Computed values

1. hexagonal gallium nitride, ε$_{biax}$ = -1.6% in the (11-20) plane: GGA-PBEsol transverse elastic wave velocity in the polycrystal 4.135 km/s, Θ$_{D}$ (elastic) 614.3 K; vs experimental value: unstrained GaN (P63mc): transverse speed of sound 4.44 km/s (from the single-crystal elastic constants), Debye temperature 600 K (298 K)
2. palladium sulfide (No. 131): GGA-PBE volume 19.3 A^3/atom; vs experimental value: PdS (P42/m): volume 17.07 Å³/atom (diffraction)
3. CsCo$_{2}$O(BO$_{3}$) (No. 190), transition: Néel: r²SCAN fit to orders, Monte Carlo antiferromagnetic ordering temperature T_N by total-energy mapping 25 K
4. Pb2Th5O12 (I4/mmm): rev-vdW-DF2 heat of formation -3.45 eV/atom
5. ZrNF (R-3m): r²SCAN+D4 static dielectric constant ε$_{0}$ 15.1
6. hexagonal zinc sulphide, under 5 GPa: GGA-PBEsol volume 18.2 A^3/atom; vs experimental value: ZnS (P63mc) at ambient pressure: volume 19.81 Å³/atom (diffraction)
7. Y$_{5}$AlGe$_{2}$ (No. 40): r²SCAN transport spin polarization (negative if minority spins dominate) 0.0 %, minimum plasma frequency over all directions 0.92 eV, ω$_{p}$ (maximum over directions) 1.08 eV, ρλ product 76.7 10⁻¹⁶ Ω m², ρλ along the best axis 74.4 10⁻¹⁶ Ω m², ρ$_{0λ}$ along the worst transport axis 79.2 10⁻¹⁶ Ω m²
8. NaLaZn$_{2}$Sn$_{2}$ (No. 194): r²SCAN net magnetization 0.00 μB per atom
9. InGa$_{2}$P$_{2}$As (No. 156): GGA-PBEsol C$_{13}$ 37.41 GPa, C$_{33}$ 146.6 GPa, C$_{44}$ 36.50 GPa, Poisson's ratio (Hill) 0.261, Vickers hardness (empirical model) 6.195 GPa, polycrystalline longitudinal sound velocity 5.155 km/s
10. Tl3SbS3 (R3m): r²SCAN+rVV10 heat of formation -0.37 eV/atom
11. antiperovskite La3InN (Pm-3m): optB88-vdW DOS within ~0.4 eV of E$_{F}$ 0.527 states/eV per atom
12. gallium(I) tetrachloroaluminate (No. 85): r²SCAN+D4 (remark: without LO-TO splitting) top zone-centre optical mode 497 cm^-1
13. lanthanum monobromide (No. 164): vdW-DF-cx calculated density 4.85 g/cm^3, E$_{compound}$ − E$_{competing}$ phases 226 meV/atom, Fermi-level density of states 0.27 per eV per atom
14. ZnCoGeS$_{4}$ (No. 121): r²SCAN maximum altermagnetic spin splitting 0.64 eV, mean altermagnetic spin-splitting energy ⟨ΔE⟩ 0.152 eV, energy of the lowest non-altermagnetic order relative to the lowest altermagnetic order 0.3 meV per magnetic atom
15. LiAlF4 (I41md): r²SCAN calculated density 3.22 g/cm^3, E$_{coh}$ per atom 5.07 eV/atom
16. PtGeS (No. 198): r²SCAN net magnetization 0.00 μB per atom
17. Ag$_{2}$SrSnS$_{4}$ (No. 23): HSE06 heat of formation -0.83 eV/atom
18. Ba$_{2}$ThC$_{6}$ (No. 15): r²SCAN+rVV10 calculated density 5.45 g/cm^3, E$_{compound}$ − E$_{competing}$ phases 20 meV/atom, E$_{coh}$ per atom 6.54 eV/atom, Fermi-level density of states 0.20 per eV per atom
19. InAlSe$_{2}$ (No. 140): HSE06 net magnetization 0.00 μB per atom
20. Li$_{5}$Cu$_{2}$C$_{12}$ (No. 187): GGA-PBE bulk modulus K 96 GPa
21. Ba$_{2}$MgF$_{6}$ (No. 139): r²SCAN net magnetization 0.00 μB per atom
22. Ga$_{2}$GeO$_{5}$ (No. 2): r²SCAN heat of formation -1.97 eV/atom
23. GeSi$_{5}$P$_{4}$ (No. 12): r²SCAN calculated density 2.50 g/cm^3, E$_{compound}$ − E$_{competing}$ phases 42 meV/atom, E$_{coh}$ per atom 4.18 eV/atom
24. rhombohedral arsenic, isolated sheet, 1-layer: PBEsol+D3(BJ) cleavage energy 1.00 J/m²